First-principles data

Calculations on orthorhombic Sr-Ir-Zn compound Sr2IrZn [Amm2] with r2SCAN yield a mean atomic volume of 27.8 Å3/atom.

Calculations on FeOSe [P21/c] with r2SCAN yield a mean atomic volume of 14.2 Å3/atom.

With r2SCAN, we obtain for monoclinic Co3NiAlSi3 (cobalt nickel aluminum silicide) [Pm] a mean atomic volume of 11.8 Å3/atom.

Calculations on SiO2 [P6322] (-2% uniaxial strain along [1-100]) with Vashishta (force field) yield a mean atomic volume of 14.9 Å3/atom. In experiments on unstrained SiO2 (P3121), the volume is 12.58 Å³/atom (diffraction).

With BEEF-vdW, we obtain for TaAu4 [I4/m] a mean atomic volume of 18.1 Å3/atom.

Calculations on tetragonal KBe4As3 (potassium beryllium arsenide) [P4/mmm] with HSE06 yield a mean atomic volume of 17.4 Å3/atom.

With PBEsol, we obtain for monoclinic Na2HgBr3Cl [Cm] a mean atomic volume of 28.8 Å3/atom.

Calculations on monoclinic Pb4As2ClBr [P2/m] with PBEsol yield a mean atomic volume of 29.0 Å3/atom.

Calculations on trigonal Sc2PdB3C3Bi [P3] with r2SCAN yield a mean atomic volume of 13.8 Å3/atom.

Calculations on Co2N [Pnnm] (+2.4% biaxial strain in the (001) plane) with r²SCAN+rVV10 yield a mean atomic volume of 9.0 Å3/atom. Measurements on unstrained Co2N (Pnnm) find a volume of 9.52 Å³/atom (diffraction).

With r2SCAN, we obtain for Sc2MgSn [P4/mmm] a mean atomic volume of 22.3 Å3/atom.

Calculations on L12 LaPd3 [Pm-3m] with r2SCAN yield a mean atomic volume of 18.5 Å3/atom. Experiment gives it a volume of 18.89 Å³/atom (diffraction).

With r²SCAN+rVV10, we obtain for monoclinic Tl2Pb3ZrSe6 (thallium lead zirconium selenide) [C2/m] a mean atomic volume of 28.5 Å3/atom.

With r2SCAN, we obtain for orthorhombic Y-Ta-Ru compound Y5TaRu6 [Immm] a mean atomic volume of 18.8 Å3/atom.

Calculations on trigonal SnCd3STe3 [P3m1] ((11-20) biaxial strain, ε = -0.8%) with HSE06 yield a mean atomic volume of 33.8 Å3/atom.

Calculations on tetragonal Cu-Ru compound Cu8Ru [I4/mmm] with PBEsol yield a mean atomic volume of 11.6 Å3/atom.

Calculations on orthorhombic Mg-In-Bi compound Mg4In2Bi [Cmcm] with r2SCAN yield a mean atomic volume of 25.2 Å3/atom.

Calculations on cubic Ba6Ga2NF [Fm-3m] with r²SCAN+rVV10 yield a mean atomic volume of 32.7 Å3/atom.

Calculations on rhombohedral LaZnPS [R-3m] with BEEF-vdW yield a mean atomic volume of 23.8 Å3/atom.

With r2SCAN, we obtain for ScInGa2N4 [P2/m] a mean atomic volume of 10.7 Å3/atom.

With r2SCAN, we obtain for cubic Sc-Pd-Au-In compound ScPdAuIn [F-43m] a mean atomic volume of 18.2 Å3/atom.

With r²SCAN+rVV10, we obtain for monoclinic Tl2CaPaS4 (thallium calcium protactinium sulfide) [P2/m] a mean atomic volume of 26.4 Å3/atom.

Calculations on TlBa4InTa2O12 [I41/a] with r2SCAN yield a mean atomic volume of 14.7 Å3/atom.

With BEEF-vdW, we obtain for rhombohedral Pd-Tl compound Pd4Tl3 [R-3] a mean atomic volume of 20.1 Å3/atom.